rock-salt BaTe (space group No. 225); revPBE; average volume per atom: 45.6 Å³/atom; vs experimental value: volume = 42.62 Å³/atom (diffraction)
Zn11Y3 (space group No. 71); r²SCAN; average volume per atom: 17.4 Å³/atom
In4HgP4S (space group No. 160); r2SCAN+rVV10; average volume per atom: 25.5 Å³/atom
beta-AlCo, at 15 GPa; PET-OMat-S (machine-learned potential); average volume per atom: 10.8 Å³/atom